Ti5Ga3B (titanium gallium boride) (P6_3/mcm, #193) by r²SCAN, from the Fermi surface -> mean plasma energy ħω_p 1.86 eV
TaWC2 (tantalum tungsten carbide) (P-6m2, #187) by r²SCAN, from the Fermi surface -> mean plasma energy ħω_p 4.54 eV
Sc-Os-Sn compound Sc2OsSn (P4/mmm, #123) by r²SCAN, from the Fermi surface -> mean plasma energy ħω_p 3.94 eV
Bi2Sb (bismuth antimonide) (Imma, #74) by r²SCAN+rVV10, from the Fermi surface -> mean plasma energy ħω_p 2.73 eV
MgHf3S6 (magnesium hafnium sulfide) (C2/m, #12) by r²SCAN+rVV10, from the Fermi surface -> mean plasma energy ħω_p 3.52 eV
Ti3TaN4 (titanium tantalum nitride) (Pm-3m, #221) by r²SCAN, from the Fermi surface -> mean plasma energy ħω_p 8.55 eV
LiCu2Ge (lithium copper germanide) (Fm-3m, #225) by r²SCAN, from the Fermi surface -> mean plasma energy ħω_p 7.78 eV
Cu-Cd-Sn compound Cu4CdSn (F-43m, #216) by r²SCAN, from the Fermi surface -> mean plasma energy ħω_p 5.47 eV
cubic SrVO3 by r²SCAN, from the Fermi surface -> mean plasma energy ħω_p 3.27 eV; vs measured: SrVO3 (Pm-3m): plasma energy = 2.42 eV (film, Drude fit to infrared ellipsometry)
Nb-W compound NbW3 (R-3m, #166) by r²SCAN, from the Fermi surface -> mean plasma energy ħω_p 6.78 eV
L1₂-ordered Pt3Ag by r²SCAN, from the Fermi surface -> mean plasma energy ħω_p 6.48 eV